DFT results

GFN1-xTB (tight binding) predicts that B1 silver monobromide (at 2 GPa) has an average volume per atom of 24 Å³/atom. Experimentally, AgBr (Fm-3m) at ambient pressure has a volume of 24.04 Å³/atom (diffraction).
r²SCAN+rVV10 gives TiNiSi-type LaPdSn a formation energy from the elements of -1.0 eV atom⁻¹.